Simulation summary

DFT-PBEsol run on Sn₃SeTe₂ (P3̄m1) finished: entropy at 298.15 K = 295.20 J/(mol K)
DFT-r2SCAN run on Ni₅Cu₇ (Cmmm) finished: convex hull distance ΔE_hull = 40 meV atom⁻¹, cohesion energy = 4.17 eV per atom, DOS at the Fermi level = 0.67 per eV per atom, Sommerfeld constant without mass enhancement = 18.8 mJ/(mol K²), mass density = 9.30 g/cm^3
PBEsol+DMFT run on Cd₂InVAs₄ (I4̄), (001) in-plane biaxial strain of -0.75% finished: Sommerfeld coefficient = 1.616 mJ/(mol K²)
PBEsol+DMFT run on PtCoGe (P3m1) finished: Sommerfeld coefficient = 7.323 mJ/(mol K²)
PBEsol+DMFT run on BaCo₂GaAs (Cmme), superlattice period 2 + 2 finished: Sommerfeld coefficient = 10.100 mJ/(mol K²)
DFT-r2SCAN run on AuTi₄S₈ (F4̄3m) finished: convex hull distance ΔE_hull = 54 meV atom⁻¹, cohesion energy = 4.85 eV per atom, DOS at the Fermi level = 0.50 per eV per atom, Sommerfeld constant without mass enhancement = 15.3 mJ/(mol K²), mass density = 4.15 g/cm^3, ΔH_f (incl. SOC) = -1.329 eV per atom
DFT-r2SCAN run on CuSc₂B₄O₁₀ (P2₁/c) finished: vibrational contribution to the entropy at 50 K = 5 J/(mol K), vibrational contribution to the entropy at 100 K = 31 J/(mol K), vibrational contribution to the entropy at 200 K = 107 J/(mol K), vibrational contribution to the entropy at 298 K = 189 J/(mol K), vibrational contribution to the entropy at 600 K = 401 J/(mol K), vibrational contribution to the entropy at 1000 K = 593 J/(mol K)
r2SCAN+rVV10 run on La2Y3Se4 (Immm) finished: convex hull distance ΔE_hull = 96 meV atom⁻¹, cohesion energy = 5.42 eV per atom, DOS at the Fermi level = 0.58 per eV per atom, Sommerfeld constant without mass enhancement = 12.33 mJ/(mol K²), mass density = 5.86 g/cm^3
DFT-r2SCAN run on Cu₁₁Sb₃ with 11/22 substitution of Cu atoms by Au (remark: it fails the test of stability) finished: relative formation volume = -3.05 %, heat of formation (ΔH_form) = 0.0548 eV/atom, E_hull (compound itself excluded from the hull) = 0.10 eV/atom
DFT-r2SCAN run on Sc3Rh3Ge2As (P-62m) finished: convex hull distance ΔE_hull = 64 meV atom⁻¹, cohesion energy = 5.41 eV per atom, DOS at the Fermi level = 0.39 per eV per atom, Sommerfeld constant without mass enhancement = 8.28 mJ/(mol K²), mass density = 7.46 g/cm^3
PBEsol+DMFT run on alpha-ruthenium(III) iodide (RuI3) (R3̄) finished: Sommerfeld coefficient = 22.380 mJ/(mol K²)
PBEsol+DMFT run on La₃Fe₂O₃P₂ (I4/mmm), under +1.5% shear between [100] and [001] finished: Sommerfeld coefficient = 14.38 mJ/(mol K²)
r2SCAN with the coupling to phonons run on hexagonal WC (P-6m2) finished: electronic heat capacity coefficient γ_el (r2SCAN functional) = 0.74 mJ/(mol K²) [observed: Sommerfeld coefficient 0.79 mJ/(mol K²)]
DFT-r2SCAN run on Cu₂ZnGaS₄ (I4̄2m) finished: convex hull distance ΔE_hull = 17 meV atom⁻¹, cohesion energy = 3.66 eV per atom, DOS at the Fermi level = 0.64 per eV per atom, Sommerfeld constant without mass enhancement = 12.00 mJ/(mol K²), mass density = 4.38 g/cm^3
DFT-r2SCAN run on YbCo3P2 (Pmmn) finished: convex hull distance ΔE_hull = 0.0 meV atom⁻¹, cohesion energy = 4.65 eV per atom, DOS at the Fermi level = 0.65 per eV per atom, Sommerfeld constant without mass enhancement = 9.18 mJ/(mol K²), mass density = 8.96 g/cm^3, ΔH_f (incl. SOC) = -0.838 eV per atom
PBEsol+DMFT run on VRuCoAl (P4mm) finished: Sommerfeld coefficient = 17.080 mJ/(mol K²)
DFT-r2SCAN run on Y₃PdAg₂In₃ (P6̄2m) finished: convex hull distance ΔE_hull = 2 meV atom⁻¹, cohesion energy = 3.91 eV per atom, DOS at the Fermi level = 0.49 per eV per atom, Sommerfeld constant without mass enhancement = 10.35 mJ/(mol K²), mass density = 7.59 g/cm^3
DFT-r2SCAN run on sodium indium tungstate (NaInW₂O₈) (P2/c) finished: vibrational contribution to the entropy at 50 K = 18 J/(mol K), vibrational contribution to the entropy at 100 K = 62 J/(mol K), vibrational contribution to the entropy at 200 K = 158 J/(mol K), vibrational contribution to the entropy at 298 K = 239 J/(mol K), vibrational contribution to the entropy at 600 K = 415 J/(mol K), vibrational contribution to the entropy at 1000 K = 559 J/(mol K)
r2SCAN, harmonic run on ScZn₂Ge (P4/mmm) finished: S_vib(298 K, r2SCAN) = 140.4 J/(mol K), highest q = 0 phonon frequency from the analytic part of the r2SCAN dynamical matrix = 276 cm^-1, largest imaginary phonon frequency (r2SCAN, given as negative, 0 if none) = 0 cm^-1, minimum optical phonon frequency at q = 0 (r2SCAN, imaginary given as negative) = 106 cm^-1, r²SCAN mean phonon frequency = 155 cm^-1, zero-point energy (r2SCAN) = 28.8 meV atom⁻¹
PBEsol+DMFT run on Co7Pt (Fm-3m), +1% biaxial strain in the (001) plane finished: Sommerfeld coefficient = 115.84 mJ/(mol K²)
DFT-r2SCAN run on MoCrRhIr (Pmmm) finished: convex hull distance ΔE_hull = 71 meV atom⁻¹, cohesion energy = 5.59 eV per atom, DOS at the Fermi level = 0.73 per eV per atom, Sommerfeld constant without mass enhancement = 6.88 mJ/(mol K²), mass density = 13.08 g/cm^3, ΔH_f (incl. SOC) = -0.174 eV per atom
DFT-r2SCAN run on Ca₂Pd₆B (Fm3̄m) finished: convex hull distance ΔE_hull = 0.0 meV atom⁻¹, cohesion energy = 4.58 eV per atom, DOS at the Fermi level = 0.21 per eV per atom, Sommerfeld constant without mass enhancement = 4.50 mJ/(mol K²), mass density = 8.46 g/cm^3
DFT-r2SCAN run on BaSr₂Mg₂ (P4/mbm) finished: convex hull distance ΔE_hull = 68 meV atom⁻¹, DOS at the Fermi level = 0.82 per eV per atom, Sommerfeld constant without mass enhancement = 9.60 mJ/(mol K²), mass density = 2.91 g/cm^3
r2SCAN+rVV10 run on gray selenium (Se) finished: vibrational contribution to the entropy at 50 K = 7.8 J/(mol K), vibrational contribution to the entropy at 100 K = 18.0 J/(mol K), vibrational contribution to the entropy at 200 K = 32.4 J/(mol K), vibrational contribution to the entropy at 298 K = 41.8 J/(mol K), vibrational contribution to the entropy at 600 K = 58.8 J/(mol K), vibrational contribution to the entropy at 1000 K = 71.5 J/(mol K) [observed: standard entropy 42.4 J/(mol K) (298.15 K, evaluated compilation)]
r2SCAN, harmonic run on GdNi₄B (P6/mmm) finished: upper-to-lower edge frequency ratio of the lowest phonon band gap (r2SCAN, 1 if no gap) = 1.47, zero-point energy (r2SCAN) = 43.9 meV atom⁻¹, S_vib(298 K, r2SCAN) = 167.4 J/(mol K)
r2SCAN+rVV10 run on melt-quenched amorphous La-Hf-O (cation ratio La:Hf = 92:8) (remark: a learned potential made the glass) finished: vibrational contribution to the entropy at 300 K = 3.22 k_B per atom, phonon zero-point energy = 48.2 meV atom⁻¹
DFT-r2SCAN run on LaScSe₂ (R3̄m) finished: convex hull distance ΔE_hull = 42 meV atom⁻¹, cohesion energy = 5.26 eV per atom, DOS at the Fermi level = 0.56 per eV per atom, Sommerfeld constant without mass enhancement = 5.24 mJ/(mol K²), mass density = 5.88 g/cm^3
DFT-r2SCAN run on PdGa₅ crystal finished: relative formation volume = -7.45 %, heat of formation (ΔH_form) = -128.46 kJ/mol, E_hull (compound itself excluded from the hull) = 7.02 kJ/mol, elastic modulus = 113.600 GPa, modulus of hydrostatic compression = 86.3 GPa, shear modulus G = 44.4 GPa
DFT-r2SCAN run on SrRhAgP (P4/nmm) finished: convex hull distance ΔE_hull = 122 meV atom⁻¹, cohesion energy = 4.12 eV per atom, DOS at the Fermi level = 0.35 per eV per atom, Sommerfeld constant without mass enhancement = 3.36 mJ/(mol K²), mass density = 6.40 g/cm^3
r2SCAN+rVV10 run on melt-quenched amorphous Al-Hf-O (cation ratio Al:Hf = 52:48) (remark: a learned potential made the glass) finished: vibrational contribution to the entropy at 300 K = 2.01 k_B per atom, phonon zero-point energy = 78.9 meV atom⁻¹
r2SCAN+rVV10 run on Rb₂U₂VSe₆ (C2/m) finished: convex hull distance ΔE_hull = 20 meV atom⁻¹, cohesion energy = 4.63 eV per atom, DOS at the Fermi level = 0.19 per eV per atom, Sommerfeld constant without mass enhancement = 5.0 mJ/(mol K²), mass density = 5.70 g/cm^3, ΔH_f (incl. SOC) = -1.471 eV per atom
PBEsol+DMFT run on In₂TeMoO₈ (Cmmm) finished: Sommerfeld coefficient = 12.97 mJ/(mol K²)